Calculated properties

Q: What does HSE06 hybrid DFT give for monoclinic scandium niobate (C2/m)?
A: The calculated E_gap is 4.90 eV.
In experiments on ScNbO4 (P2/c), the optical gap is 4.8 eV (from a fit with excitons, not a Tauc plot, at room temperature, by diffuse reflectance, on a powder).

Task: estimate the r2SCAN meta-GGA result for orthorhombic BaTeF6 (Fdd2).
Answer: energy above the convex hull 0.0 meV/atom, E_coh 4.22 eV/atom, mass density 4.88 g/cm^3 and heat of formation with spin-orbit effects included -3.012 eV/atom

Task: estimate the GAM result for the (100) facet of orthorhombic barium zinc oxysulfide (Pca2_1) (thickness t = 12.5 Å) (remark: doubtful: it includes the strain energy of another functional's geometry).
Answer: surface energy 0.36 J m⁻²

Task: estimate the HSE06 hybrid DFT result for a randomly substituted solid solution of Zn0.5Cd0.5TiO3 (R-3).
Answer: calculated Eg (with SOC) 4.79 eV, calculated lowest direct bandgap 4.84 eV and calculated bowing constant of the band gap -0.03 eV

Task: estimate the HSE06 hybrid DFT result for a sheet of GaAlS3.
Answer: conduction band minimum below the vacuum level 3.48 eV

Q: What does vdW-DF3-opt2 give for tetragonal BaPbTiNbO6 (I4/mmm)?
A: The average DOS within approximately ±0.4 eV of the Fermi level is 0.242 states/eV per atom.

Task: estimate the r2SCAN meta-GGA result for Li3(N2H4)(BH4)3 (P21).
Answer: ⟨q_Bader⟩(Li) 0.90 e, ⟨q_Bader⟩(B) 1.78 e, ⟨q_Bader⟩(N) -0.82 e and ⟨q_Bader⟩(H) -0.40 e

Task: estimate the r2SCAN meta-GGA result for monoclinic MgSn(SO4)2 (C2/m).
Answer: B/G 1.82, longitudinal sound velocity 5.42 km/s, speed of sound (transverse waves) 3.05 km/s, average sound velocity 3.40 km/s, θ_Debye 429 K and κ_min 1.2 W/(m K)

Q: What does r2SCAN+rVV10 give for monoclinic C10H20Cl2N2O2Si2 (P2_1/c)?
A: The ΔEf is -0.37 eV/atom.

Task: estimate the r2SCAN meta-GGA result for hexagonal La3RhAl3Ge2 (P-62m).
Answer: ratio of absorption cross-section to particle volume for a small sphere suspended in water at wavelengths of 400 to 700 nm 11 μm²/μm³ and ratio of absorption cross-section to particle volume for a small sphere suspended in water at wavelengths of 700 to 1350 nm 3.4 μm²/μm³

Q: What does r2SCAN+rVV10 with HSE06 band edges give for a Fe2B (001) contact to CaMoO4 (001) (remark: this method failed a lab check: a barrier's change between two metals on one substrate)?
A: The Ec − EF at the interface is 0.345 eV and the EF − Ev at the interface is 4.47 eV.

Q: What does r2SCAN meta-GGA give for Ti3Mo2Ir (Cmmm)?
A: The ΔEf is -0.45 eV/atom.